DFT results

monoclinic Ge1 O8 Si2 Zr1 (space group C2/m), biaxially strained by +0.8% in the (001) plane | GGA-PBE | hole eff. mass (directional harmonic avg.): 1.546 mₑ
rhombohedral KNbO3, at 2 GPa | GGA-PBEsol (remark: doubtful) | hole eff. mass (directional harmonic avg.): 1.455 mₑ
zinc-blende BP (space group F-43m), biaxially strained by -1.2% in the (001) plane | GFN1-xTB (tight binding) | hole eff. mass (directional harmonic avg.): 0.239 mₑ | E_strain: 3.729 meV atom⁻¹ | average of the two in-plane principal stresses (tension taken as positive): -4.250 GPa
hexagonal Li3Sb (space group P63/mmc) | GGA-PBE | hole eff. mass (directional harmonic avg.): 0.431 mₑ
antifluorite Na2S (space group Fm-3m), at 2 GPa | GGA-PBEsol (remark: doubtful) | hole eff. mass (directional harmonic avg.): 0.942 mₑ
rhombohedral C2 Ca1 Cd1 O6 (space group R-3) | GGA-PBE | hole eff. mass (directional harmonic avg.): 2.141 mₑ
cubic Rb2Se, at 1 GPa | PBEsol+D3+SOC | hole eff. mass (directional harmonic avg.): 2.262 mₑ
rhombohedral Al2 La1 O6 Y1 (space group R32) | GGA-PBE (remark: doubtful) | hole eff. mass (directional harmonic avg.): 1.010 mₑ
In4PAs3 (space group Cm) | r²SCAN | hole eff. mass (directional harmonic avg.): 0.061 mₑ
tetragonal Hf2 O6 Pb1 Sn1 (space group P4/mmm) | revTPSS | hole eff. mass (directional harmonic avg.): 0.420 mₑ
ceria (CeO2) (space group Fm-3m), at 10 GPa | LDA | hole eff. mass (directional harmonic avg.): 1.242 mₑ
Ba3TiO5 (space group I4/mcm), at 8 GPa | GGA-PBEsol (remark: doubtful) | hole eff. mass (directional harmonic avg.): 1.175 mₑ
GaAlN2 (space group P3m1) | RPBE | hole eff. mass (directional harmonic avg.): 0.648 mₑ
rhombohedral Be1 Hg1 S2 (space group R3m), ε = +3.6% along [0001], all other strain components zero | LAK | hole eff. mass (directional harmonic avg.): 0.419 mₑ | E_strain: 13.28 meV atom⁻¹ | tension-positive uniaxial stress: 5.734 GPa
orthorhombic Mo1 O9 W2 (space group Cmmm) | GGA-PBEsol (remark: doubtful: the gap is so narrow that the bands may be inverted) | hole eff. mass (directional harmonic avg.): 1.854 mₑ
alpha-GeTe (space group R3m) | GGA-PBEsol | hole eff. mass (directional harmonic avg.): 0.127 mₑ | Hill shear modulus: 33.22 GPa | VRH Young's modulus: 79.63 GPa | elastic stiffness coefficient c11: 106.0 GPa | elastic stiffness coefficient c12: 19.17 GPa [expt.: hole mass = 0.3 m_e (2e+20 carriers per cm³, density-of-states), shear modulus = 20 GPa (resonant ultrasound spectroscopy at room temperature), Young's modulus = 58.5 GPa (rhombohedral, ceramic, 300 K, derived from ultrasonic sound velocities)]
sphalerite (ZnS), biaxially strained by +3% in the (001) plane | LDA | hole eff. mass (directional harmonic avg.): 0.340 mₑ | E_strain: 9.045 meV atom⁻¹ [expt.: unstrained ZnS (zincblende, F-43m): hole mass = 0.59 m_e (300 K)]
NaNO2 (space group Imm2), +1% biaxial strain in the (010) plane, other dimensions held | LDA (remark: doubtful) | hole eff. mass (directional harmonic avg.): 8.297 mₑ
orthorhombic ordered W0.25Mo0.75Te2 (space group Imm2), -0.75% axial strain in the [001] direction | LDA | hole eff. mass (directional harmonic avg.): 1.380 mₑ
tetragonal ordered In0.5Ga0.5BN2 (space group I-4) | PW91 | hole eff. mass (directional harmonic avg.): 1.108 mₑ
trigonal ordered Cd0.5Zn0.5S0.75Se0.25 (space group P3m1) | GLLB-SC | hole eff. mass (directional harmonic avg.): 0.406 mₑ
Ga4SeS3 (space group P3m1), +1% biaxial strain in the (0001) plane | PBE+D3(BJ) | hole eff. mass (directional harmonic avg.): 0.338 mₑ | E_strain: 1.456 meV atom⁻¹ | average of the two in-plane principal stresses (tension taken as positive): 1.216 GPa
2H-SnS2 (space group P-3m1), +1% biaxial strain in the (0001) plane, other dimensions held | LDA (VWN) | hole eff. mass (directional harmonic avg.): 0.416 mₑ
SbI3Cl8 (space group P-1), +0.5% uniaxial strain along [100] | optB88-vdW (remark: doubtful) | hole eff. mass (directional harmonic avg.): 3.097 mₑ